Zinc
First electron affinity: no stable anion

Potassium
First electron affinity: 48 kJ/mol

Tantalum
First electron affinity: 32 kJ/mol

Lead
First electron affinity: 34 kJ/mol

Hydrogen
First electron affinity: 73 kJ/mol

Copper
First electron affinity: 119 kJ/mol

Selenium
First electron affinity: 195 kJ/mol

Niobium
First electron affinity: 89 kJ/mol

Titanium
First electron affinity: 7.3 kJ/mol